Simulation summary

Task: estimate the r²SCAN+rVV10 result for BaZnS₂ (Pnma, No. 62).
Answer: shear modulus 27.8 GPa, Young's modulus 71.5 GPa, Poisson ratio 0.29, density 4.53 g/cm³, hydrostatic bulk modulus 54.1 GPa and universal anisotropy index 0.96

Task: estimate the r2SCAN result for MgCd₂Se₃ (Cmc2₁, No. 36).
Answer: shear modulus 16 GPa and Young's modulus 42 GPa

Task: estimate the r2SCAN result for Ca₃Al₃SbSi₂O₁₄ (P321, No. 150).
Answer: shear modulus 49.8 GPa, Young's modulus 131 GPa, Poisson ratio 0.31, density 3.66 g/cm³, hydrostatic bulk modulus 116 GPa and universal anisotropy index 0.19

In experiments on SrDy2Al2O7 (I4/mmm), the shear modulus is 109 GPa (polycrystal, sound velocity), the Poisson's ratio is 0.257 (polycrystal, sound velocity) and the bulk modulus is 188 GPa (polycrystal, sound velocity).
Task: estimate the r2SCAN result for Ruddlesden–Popper SrDy₂Al₂O₇.
Answer: shear modulus 121 GPa, Young's modulus 299 GPa, Poisson ratio 0.24, density 7.25 g/cm³, hydrostatic bulk modulus 193 GPa and universal anisotropy index 0.21

Task: estimate the r2SCAN result for Mn₂C (Pnnm, No. 58).
Answer: shear modulus 81 GPa

Task: estimate the r2SCAN result for ordered AgBSe₀.₅S₁.₅ (C2, No. 5).
Answer: shear modulus 26.4 GPa, Young's modulus 72.2 GPa, Poisson ratio 0.37, density 5.10 g/cm³, hydrostatic bulk modulus 87.4 GPa and universal anisotropy index 0.64

Q: What does r2SCAN give for MgH4C4O6 (I222)?
A: The shear modulus is 30.0 GPa, the Young's modulus is 74.7 GPa, the Poisson ratio is 0.25, the density is 2.16 g/cm³, the hydrostatic bulk modulus is 46.5 GPa and the universal anisotropy index is 0.44.

Task: estimate the r2SCAN result for MnRh₃ (Pm-3m, No. 221).
Answer: shear modulus 114 GPa, Young's modulus 292 GPa, Poisson ratio 0.28, density 11 g/cm³, hydrostatic bulk modulus 219 GPa and universal anisotropy index 0.69

Task: estimate the r2SCAN result for TiNbGaAl (Pmmm, No. 47).
Answer: shear modulus 67.3 GPa, Young's modulus 174 GPa, Poisson ratio 0.30, density 6.16 g/cm³, hydrostatic bulk modulus 142 GPa and universal anisotropy index 2.8

Task: estimate the r²SCAN+U result for CuNiVO₄ (Cmcm, No. 63).
Answer: shear modulus 54 GPa and Young's modulus 145 GPa

Q: What does r2SCAN give for LaHfPt (P4/nmm, No. 129)?
A: The shear modulus is 26.5 GPa, the Young's modulus is 72.9 GPa, the Poisson ratio is 0.37, the density is 11.2 g/cm³, the hydrostatic bulk modulus is 96.2 GPa and the universal anisotropy index is 1.4.

Task: estimate the r2SCAN result for V6AlAs (Pm-3).
Answer: shear modulus 64.2 GPa, Young's modulus 173 GPa, Poisson ratio 0.35, density 6.33 g/cm³, hydrostatic bulk modulus 186 GPa and universal anisotropy index 0.13